The ionization energy of iridium is 8.97 eV. In the gas phase, platinum has an ionization energy of 8.96 eV as a free atom. Gold has an ionization energy of 9.23 eV. The ionization energy of the mercury atom is 10.44 eV.